Computed values

crystal & space group & system & functional & remark & result & measured \\
\hline
Ca2(O2)Cl2 & C2/m & - & r2SCAN meta-GGA & - & density 2.53 g/cm³; energy above competing phases 33 meV/atom; cohesive energy 4.50 eV/atom & - \\
gallium(III) telluride (Ga2Te3) & Cc, monoclinic & substitutional I impurity at the Te site, 4a site (0.13, 0.42, 0.36), most favorable growth conditions for the defect & r²SCAN+rVV10 with HSE06 band edges & - & formation energy with Fermi level in mid gap 1.21 eV & - \\
BiHSe2O6 & Cc, monoclinic & native O interstitial & r²SCAN+rVV10 with HSE06 band edges & further charges may be stable & transition level above valence band (0/-2) 2.32 eV; transition level below conduction band (0/-2) 2.56 eV & - \\
yttrium nickel neptunium oxide (YNiNpO6) & P-31c, trigonal & - & r²SCAN+U & - & largest spin moment within a sphere 1.67 μB & - \\
P63mc ZnO(11-20) on Fm-3m Ba2MgWO6(111) & - & - & r²SCAN+rVV10 with HSE06 band edges & - & valence offset (film less substrate) 0.98 eV; conduction offset (film less substrate) -0.79 eV & - \\
C11H10O3 & P2_1, monoclinic & substitutional F impurity at the O site, Wyckoff 2a, (x, y, z) = (0.13, 0.5, 0.02), μi fixed by the compound's decomposition products & r²SCAN+rVV10 with HSE06 band edges & - & formation energy with Fermi level at valence band top (charge +1) 0.01 eV; formation energy with Fermi level at valence band top (charge 0) 0.51 eV; formation energy with Fermi level at valence band top (charge -1) 3.16 eV & - \\
manganese gallium selenide (MnGa2Se4) & I-4, tetragonal & - & HSE06 hybrid DFT & - & calculated band gap 2.69 eV & optical gap = 2.5 eV (at 298 K, from a Tauc plot of absorption, on a single crystal) \\
ZrNb3Pt8 & Immm & - & DFT (PBEsol) & - & formation energy -0.76 eV per atom & - \\
Na3Nd2PaTe6 & C2/m & - & r²SCAN+rVV10 & 4f levels left out & states at Fermi level with spin-orbit coupling 0.62 per eV per atom & - \\
rubidium neptunium fluoride (RbNpF6) & R-3, rhombohedral & - & r2SCAN meta-GGA & - & net magnetic moment 0.25 μB per atom & - \\
zirconium palladium phosphide (Zr3Pd4P4) & Pm, monoclinic & - & r2SCAN meta-GGA & - & electrons per atom (filled shells, Zr 4d) 3.0; band centre from the Fermi level (filled shells, Zr 4d) -3.14 eV; electrons per atom (filled shells, Pd 4d) 9.2; band centre from the Fermi level (filled shells, Pd 4d) -3.93 eV; electrons per atom (filled shells, P 3p) 3.8; band centre from the Fermi level (filled shells, P 3p) -4.24 eV & - \\
Mg3Cu2In intermetallic & P4/mmm, tetragonal & - & HSE06 hybrid DFT & - & bulk modulus 54 GPa & - \\